Task: estimate the rVV10 result for ZrSHCl (R3m) (+2.4% uniaxial strain along [1-100]) (remark: without LO-TO splitting).
Answer: top optical phonon 1292 cm-1

Q: What does HSE06 hybrid DFT give for the lutetium aluminum silicide LuAl$_2$Si$_2$ (P$\bar{3}$m1) (biaxial ε$_∥$ = +1.6%, (0001) plane) (remark: without LO-TO splitting)?
A: The top optical phonon is 374 cm-1.

Q: What does DFT (PBEsol) give for ordered Ta$_{0.75}$Nb$_{0.25}$W (Pmm2) (remark: without LO-TO splitting)?
A: The top optical phonon is 262 cm-1.

Task: estimate the r2SCAN+D3(BJ)-ATM result for Rb2TlPO4 (Imm2) (remark: without LO-TO splitting).
Answer: top optical phonon 1020 cm-1

Task: estimate the DFT (PBEsol) result for intermetallic InBi (P4/nmm) ([100], [001] shear strain component = +1.5%) (remark: without LO-TO splitting).
Answer: top optical phonon 117 cm-1

Task: estimate the HSE06 hybrid DFT result for Cd5ZnSSe5 (R3) (+0.5% biaxial strain in the (0001) plane) (remark: without LO-TO splitting).
Answer: top optical phonon 266 cm-1

Task: estimate the HSE06+D3(BJ) result for the mercury gallium bromide HgGaBr$_4$ (P$\bar{1}$) (P = 1.5 GPa) (remark: without LO-TO splitting).
Answer: top optical phonon 305 cm-1

When unstrained C (diamond, Fd-3m) is measured, the highest zone-centre phonon is 1331 cm⁻¹ (Raman).
Task: estimate the r2SCAN meta-GGA result for C (Fd-3m) (+3% biaxial strain in the (110) plane, other dimensions held) (remark: without LO-TO splitting).
Answer: top optical phonon 1293 cm-1

Q: What does r2SCAN meta-GGA give for the cesium thallium iridium chloride Cs$_2$TlIrCl$_6$ (Fm$\bar{3}$m) (remark: without LO-TO splitting)?
A: The top optical phonon is 329 cm-1.

Task: estimate the EAM (force field) result for intermetallic TaPd$_3$ (Pmmn) (lattice parameters set to TaNi$_3$ values) (remark: without LO-TO splitting).
Answer: top optical phonon 357 cm-1

Q: What does DFT (PBEsol) give for intermetallic LiHfPdIn (F$\bar{4}$3m) (remark: without LO-TO splitting)?
A: The top optical phonon is 385 cm-1.

Task: estimate the r2SCAN meta-GGA result for PbGe$_4$SeTe$_4$ (I4/mmm) (remark: without LO-TO splitting).
Answer: top optical phonon 143 cm-1

Task: estimate the r2SCAN+U result for the titanium tungsten oxide TiWO$_5$ (I4) (remark: without LO-TO splitting).
Answer: top optical phonon 1043 cm-1

Task: estimate the r2SCAN meta-GGA result for La2Te4O11 (C2/c) (remark: without LO-TO splitting).
Answer: top optical phonon 790 cm-1

Q: What does r2SCAN meta-GGA give for the hafnium molybdenum tin sulfide HfMoSn$_2$S$_8$ (C2/m) (remark: without LO-TO splitting)?
A: The top optical phonon is 340 cm-1.

Q: What does r2SCAN+rVV10 give for ordered CdS$_{0.5}$Te$_{0.5}$ (R$\bar{3}$m) (P = 2 GPa) (remark: without LO-TO splitting)?
A: The top optical phonon is 211 cm-1.

Task: estimate the MACE-MPA-0 (machine-learned potential) result for the silver bismuth oxide AgBi$_3$O$_6$ (P2/m) (lattice parameters set to CuBi$_3$O$_6$ values) (remark: without LO-TO splitting).
Answer: top optical phonon 545 cm-1

Task: estimate the PET-OMat-S (machine-learned potential) result for Be4FeSn (F-43m) (remark: without LO-TO splitting).
Answer: top optical phonon 723 cm-1

Q: What does r2SCAN meta-GGA give for GaInB$_2$N$_3$Sb (Cm) (remark: without LO-TO splitting)?
A: The top optical phonon is 1283 cm-1.

Task: estimate the r2SCAN+rVV10 result for CuCdAlTe3 (Cm) (remark: without LO-TO splitting).
Answer: top optical phonon 328 cm-1

Q: What does r2SCAN+D3(BJ) give for C$_2$H$_7$ClN$_4$O$_5$ (P2$_1$/c) (P = 6 GPa) (remark: without LO-TO splitting)?
A: The top optical phonon is 3676 cm-1.

Task: estimate the DFT (PBEsol) result for RbPBr6 (C2/m) (+3% biaxial strain in the (001) plane, other dimensions held) (remark: without LO-TO splitting).
Answer: top optical phonon 351 cm-1

Experimentally, SiP (Cmc21) at ambient pressure has a highest zone-centre phonon of 554 cm⁻¹ (polarised Raman).
Q: What does DFT-LDA give for SiP (R$\bar{3}$m) (P = 3 GPa) (remark: without LO-TO splitting)?
A: The top optical phonon is 568 cm-1.

Q: What does PET-OMAD-S (machine-learned potential) give for ordered Cd$_{0.5}$Hg$_{0.5}$Te (R3m) (remark: without LO-TO splitting)?
A: The top optical phonon is 149 cm-1.